Crystal, Space group, System, Theory, Remark, Result, expt.
"SiO2–Na2O glass (86.4 mol% SiO2, 13.6 mol% Na2O)", -, -, r2SCAN+rVV10, a learned potential made the glass; the cells have voids, density 2.32 g/cm³, -
CaSnSiO5(11-2), C2/c, O termination above O and O, r2SCAN meta-GGA, -, filled surface states above valence top 1.23 eV; empty surface states below conduction bottom 0.38 eV; tensile surface stress averaged over directions 1.0 N/m, -
TaFe2Ni, P4/mmm, -, r2SCAN meta-GGA, -, mean Bader charge (Ta) 1.09 e; mean Bader charge (Fe) -0.21 e; mean Bader charge (Ni) -0.68 e, -
BaSr4Ir, C2/m, -, r2SCAN meta-GGA, -, nearest neighbours (Ir–Ir) 2.58 Å; nearest neighbours (Sr–Ir) 2.90 Å; nearest neighbours (Ba–Sr) 4.27 Å, -
PdGeTe4, P2/m, -, r2SCAN+rVV10, -, nearest neighbours (Pd–Te) 2.72 Å; nearest neighbours (Ge–Te) 2.84 Å, -
amorphous Fe68Si20B12, -, -, r2SCAN meta-GGA, a learned potential made the glass; some cells are partly ordered, harmonic heat capacity (100 K) 0.235 J/(g K); harmonic heat capacity (150 K) 0.344 J/(g K); harmonic heat capacity (200 K) 0.410 J/(g K); harmonic heat capacity (250 K) 0.451 J/(g K); harmonic heat capacity (300 K) 0.478 J/(g K); harmonic heat capacity (400 K) 0.508 J/(g K), -
C4H5N, Pnma, -, r2SCAN+rVV10, -, volume 8.9 Å³ per atom, -
PtPd2Au, P4/mmm, -, DFT-LDA, -, volume 14.9 Å³ per atom, -
Cu2HgSnS2Se2, C2, "Sn(Hg)[0] defect, 32 atoms per supercell, pure elements as reference", r2SCAN+D3(BJ)+SOC, doubtful: it includes the strain energy of another functional's geometry, formation energy 0.57 eV, -
AlGa3N3As, Cm, -, PET-OMat-S (machine-learned potential), -, volume 14.1 Å³ per atom, -
PrOBr, P4/nmm, at 600 K, r2SCAN+rVV10, -, lattice thermal conductivity within one 100 nm grain (a) 3.2 W/(m K); lattice thermal conductivity within one 100 nm grain (b) 3.2 W/(m K); lattice thermal conductivity within one 100 nm grain (c) 0.91 W/(m K), -
η-Hf3N2, -, -, r2SCAN meta-GGA, -, shear modulus 151 GPa; Young's modulus 370 GPa, -
HPbOI, C2/m, -, DFT-LDA, -, volume 20.0 Å³ per atom, HPbOI (Pnma): volume = 21.56 Å³/atom (diffraction)
FeVMoO7, P-1, -, r2SCAN+U, -, "rms displacement at 298 K (Mo, a) 0.097 Å; rms displacement at 298 K (Mo, b) 0.104 Å; rms displacement at 298 K (Mo, c) 0.077 Å; rms displacement at 298 K (O, a) 0.131 Å; rms displacement at 298 K (O, b) 0.131 Å; rms displacement at 298 K (O, c) 0.124 Å", -
Ba(SCN)Cl, P21/m, -, r2SCAN meta-GGA, -, bulk over shear modulus 2.18; longitudinal sound speed 3.83 km/s; transverse sound speed 2.04 km/s; mean sound speed 2.28 km/s; Debye temperature 237 K; minimum lattice thermal conductivity 0.54 W/(m K), -
MoTeO6, R-3, "V(Te) defect, in equilibrium with the competing phases the host would decompose into", r2SCAN with HSE06 band edges, further charges may be stable, formation energy with Fermi level at valence band top (charge -6) 15.48 eV, -
GdBi2O4I, P4/mmm, -, r2SCAN meta-GGA, -, computed band gap 1.72 eV, -
WSeS/MoxW1−xSe2 (x = 0.25) bilayer, -, -, r2SCAN+rVV10, -, binding energy 17.56 meV/Å²; spacing 3.463 Å; interface dipole 0.032 eV, -
Na2PdSeS, Cmc21, -, r2SCAN meta-GGA, -, hole mass (along a) 1.6 m_e; hole mass (along c) 1.7 m_e; hole mass (along b) 3.2 m_e, -
PtZn3, I4/mmm, -, r2SCAN+SOC, -, volume 13.9 Å³ per atom, -
Cu2MnHfS4, I-42m, -, r2SCAN meta-GGA, -, vibrational free energy (50 K) 35 meV/atom; vibrational free energy (100 K) 30 meV/atom; vibrational free energy (200 K) 10 meV/atom; vibrational free energy (298 K) -20 meV/atom; vibrational free energy (600 K) -154 meV/atom; vibrational free energy (1000 K) -390 meV/atom, -
CoRhPt2, P4mm, -, r2SCAN meta-GGA, -, states at Fermi level with spin-orbit coupling 0.88 per eV per atom; cohesive energy with spin-orbit coupling 5.10 eV/atom, -
LaAu2ZnGa2, P-3m1, -, DFT (PBEsol), -, lowest optical phonon at the zone centre (negative if imaginary) 55.80 cm⁻¹; resistivity from phonons at 300 K (in the basal plane) 29.18 μΩ cm; resistivity from phonons at 300 K (along c) 58.53 μΩ cm; electron-phonon coupling constant λ 0.742; electrons' mean free path at 300 K 4.161 nm, -
Sc3Ag2Al, P4/mmm, -, r2SCAN meta-GGA, -, interband ε2 (0.5 eV) 54; interband ε2 (0.75 eV) 37; interband ε2 (1 eV) 21; interband ε2 (1.25 eV) 22; interband ε2 (1.5 eV) 21; interband ε2 (2 eV) 15, -
bixbyite In2O3, Ia-3, Mg(In)-C(O) complex, HSE06 hybrid DFT, C_O–Mg_In(+3) has rearranged away from the named sites; shallow levels aren't counted, lowest stable charge 3 e, -
Ba2MgPd2Al, Ibam, -, r2SCAN+rVV10, -, bulk modulus 21 GPa, -
KAg3Cd(CN)6, P312, -, r2SCAN meta-GGA, -, electron mass (in the ab plane) 0.45 m_e; electron mass (along c) 2.5 m_e, -
MgO2, Pa-3, "V(O) defect, in equilibrium with the competing phases the host would decompose into", r2SCAN with HSE06 band edges, -, formation energy with Fermi level at valence band top (charge 0) 1.04 eV; formation energy with Fermi level at valence band top (charge -1) 4.29 eV; formation energy with Fermi level at valence band top (charge -2) 8.59 eV, -
Ba2CuMn2F14, C2/c, -, r2SCAN+U, -, energy above hull 58 meV/atom; density 4.37 g/cm³, -
SrSn2, R-3m, -, r2SCAN meta-GGA, -, colour CIELAB (L*) 77; colour CIELAB (a*) -2; colour CIELAB (b*) -3; colour CIELAB (C*) 4, -
ordered Hg0.5Cd0.5S, Pmn2_1, -, r2SCAN+rVV10 and r2SCAN, -, mean electronic permittivity 7.10, -
CrB-type YSi, -, "(100) biaxial strain, ε = -1.5%", HSE06 hybrid DFT, -, computed band gap 0.00 eV, "unstrained YSi (Cmcm): band gap = 0 eV (metallic, no gap)"